First-principles data

Calculations on ordered Ge₀.₁₂₅Si₀.₈₇₅(100) surface (No. 215) (GeSi termination above 2 Si, from the bulk band edges) with HSE06 hybrid DFT yield a surface ionisation energy of 5.12 eV.
Experiment gives ScNbO4 (P2/c) a band gap of 4.8 eV (monoclinic wolframite-type, powder, UV-vis diffuse reflectance). Calculations on wolframite-type scandium niobate (No. 13) with r2SCAN meta-GGA yield a calculated VBM–CBM gap of 3.98 eV.
With HSE06 hybrid DFT, we obtain for a substitutional Mn impurity at the Si site in non-crystalline Si₄₂.₈₆N₅₇.₁₄ (remark: this method missed its lab check in oxides; a learned potential made the glass) a σ[ε_vert(+1→0) − E_VBM] over sites of 0.68 eV, a σ[ε_vert(0→-1) − E_VBM] over sites of 0.19 eV, a σ[ε_vert(-1→0) − E_VBM] over sites of 0.15 eV, a σ[ε_vert(-1→-2) − E_VBM] over sites of 0.18 eV and a σ[ε_vert(-2→-1) − E_VBM] over sites of 0.21 eV.
With vdW-DF-C09, we obtain for Co₃Al₂B₂(100) surface (No. 65) (slab thickness = 4.4 Å) (remark: doubtful: the cell's symmetry or starting geometry may have kept it from a lower structure) a vacuum work function of 4.62 eV.
As measured, Tl (P63/mmc) has a shear modulus of 2.67 GPa, a Young's modulus of 7.85 GPa (hcp), a Poisson's ratio of 0.45 (α-Tl, hcp), a C11 of 40.8 GPa (single crystal, 300 K), a C12 of 36.6 GPa (α-Tl, hcp) and a C13 of 29 GPa (hexagonal, single crystal, 298 K, adiabatic). With r²SCANh, we obtain for Tl (thallium metal) (No. 194) an effective isotropic shear modulus μ of 8.41 GPa, an aggregate Young's modulus of 23.3 GPa, an isotropic Poisson's ratio of 0.385, an elastic stiffness coefficient c11 of 41.2 GPa, an elastic stiffness coefficient c12 of 29.4 GPa and an elastic stiffness coefficient c13 of 26.2 GPa.
With GFN1-xTB (tight binding), we obtain for TiSi₄C₅ (No. 82) a lowest q = 0 optical phonon frequency ν_opt (minus sign if imaginary) of 217.0 1/cm.
Calculations on SrSiP2 (I-42d) with r²SCAN with spin–orbit coupling yield a σa/τ (undoped, 900 K) of 0.00044 ×10¹⁸ per Ω m s and an intrinsic electrical conductivity in the c direction divided by the relaxation time at 900 K of 0.00065 ×10¹⁸ per Ω m s.
With PET-OMAD-S (machine-learned potential), we obtain for Y₅PdIn₄ (No. 123) a V/N of 24.5 Å^3/atom.
Calculations on MnNi₂ (No. 63) with r2SCAN meta-GGA yield a Drude plasma frequency of 5.45 eV, a √⟨v_F²⟩ of 4.92 ×10⁵ m/s, an electrical resistivity times electron MFP of 9.82 ×10⁻¹⁶ Ω m², a smallest principal plasma frequency of 5.07 eV, a max. plasma freq. of 6.02 eV and a ρλ product along the best axis of 7.17 ×10⁻¹⁶ Ω m².
Calculations on Sr₂YRuO₆ (strontium yttrium ruthenate) (No. 14) with r2SCAN meta-GGA yield a hole effective mass along b of 2.1 m₀ and a hole eff. mass (a direction) of 2.5 m₀.
Calculations on TiCo₄Al₃ (No. 139) with r2SCAN meta-GGA yield a R(450 nm) of 48 %, a R(550 nm) of 47 %, a R(633 nm) of 43 % and a R(650 nm) of 43 %.
With r²SCAN+rVV10, we obtain for Al₂Te₂IBr (No. 8) an electron DOS effective mass of 1.0 m₀, an effective conduction band density of states (300 K) of 2.7e+19 cm⁻³, an energy difference between the first and second conduction bands of 1.24 eV, an effective mass of a hole (m*h) of 0.95 m₀, a density-of-states mass md* for holes of 1.4 m₀ and an effective density of states for holes at T = 300 K of 4.3e+19 cm⁻³.
With DFT (PBEsol), we obtain for AgSnGaF6 (P312) (at 10 GPa) a calculated VBM–CBM gap of 2.29 eV.
Calculations on AgMn6(P3O10)(P2O7)2 (P21/m) with r²SCAN+U yield an average Ag Bader charge of 0.77 e, an average Mn Bader charge of 1.62 e, an average P Bader charge of 3.88 e and an average O Bader charge of -1.57 e.
With r2SCAN meta-GGA, we obtain for HfZrPd₄Ga₂ (No. 187) an interband part of Im ε(ω) at a photon energy of 0.5 eV of 25, an interband part of Im ε(ω) at a photon energy of 0.75 eV of 29, an interband part of Im ε(ω) at a photon energy of 1 eV of 23, an interband part of Im ε(ω) at a photon energy of 1.25 eV of 14, an interband part of Im ε(ω) at a photon energy of 1.5 eV of 11 and an interband part of Im ε(ω) at a photon energy of 2 eV of 6.8.
Calculations on MnCo₂Zn (No. 225) with PBEsol+DMFT yield a largest paramagnetic-state d-shell local moment at long times of 3.182 μB and a max. d-shell μ_inst of 3.417 μB.
With HSE06 hybrid DFT, we obtain for luzonite-type In₀.₂₅Ga₀.₇₅N(110) surface (N termination above 2 Ga, from the bulk band edges) a surface EA of 4.38 eV.
With r²SCAN shifted to the HSE06 gap, we obtain for MnV4S8 (P63/mmc) a long-wavelength index of refraction of 4.00, an optical permittivity ε_opt of 16.0, a n(589 nm) of 3.80, a birefringence in the long-wavelength limit of 0.837, an optical birefringence at 589 nm of 0.677 and a direct absorption onset at α = 1 μm⁻¹ of 1.04 eV.
With HSE12s, we obtain for Pt₄Ni₃ (No. 146) (ferromagnetically ordered) a calculated VBM–CBM gap of 0.00 eV.
With r2SCAN meta-GGA, we obtain for ScFe₂P₂ (No. 139) a real dielectric function ε1(633 nm) of 4.9 and an Im(ε) at 633 nm of 15.
Calculations on HfZrBiP (No. 187) with r2SCAN meta-GGA yield a ρλ along the worst axis of 51.5 ×10⁻¹⁶ Ω m².
Calculations on Sr₃Cu (No. 193) with r²SCAN+rVV10 yield a mean Sr Bader volume of 40.5 Å3 and a mean Cu Bader volume of 53.4 Å3.
Calculations on the (100) face of C₂H₁₀CdCl₄N₂ (ethylenediammonium tetrachlorocadmate) (No. 14) (half a layer of Cd termination above Cl) with r²SCAN+rVV10 yield a surface energy σ of 0.59 J/m2.
Calculations on GaTaSe₄ (No. 13) with DFT (PBEsol) yield a V/N of 23.9 Å^3/atom.